First-principles data

formula, space group, system, measured, method, remark, atomic volume [Å³/atom]
LaAg5Te4, "Immm, no. 71", -, -, r²SCAN+rVV10, -, 27.6
cubic double perovskite Ba2ScTaO6, -, -, -, r²SCAN, -, 14.0
Sn0.5V0.5O2, "Pmma, no. 51", random substitutional alloy, -, r²SCAN+U, -, 11.0
Fe5Ir4, "I4/mmm, no. 139", -, -, PET-OMat-S (machine-learned potential), not the ground state, 13.0
Ag2O(SeO4), Pnnm, -, -, r²SCAN, -, 17.0
AgCuZnSiSe4, "I-4, no. 82", -, -, r²SCAN, -, 22.6
Pd3Nb2S8, "P-3m1, no. 164", -, -, r²SCAN+D3(BJ), -, 23.9
Ga5Sb3Se3, "Pmm2, no. 25", -, -, r²SCAN, -, 28.2
ScZn2In, "P4/mmm, no. 123", -, -, OFR2, -, 17.9
Sc3Rh2Ge3, "Cmcm, no. 63", -, -, r²SCAN, -, 17.5
BaScPd2Ga2, P-3m1, -, -, GGA-PBEsol, -, 21.4
Si (silicon), "C2/m, no. 12", (010) plane strained biaxially by +3.6%, "unstrained Si (Fd-3m): volume 20.02 Å³/atom (298 K, diffraction)", GGA-PBEsol, -, 22.0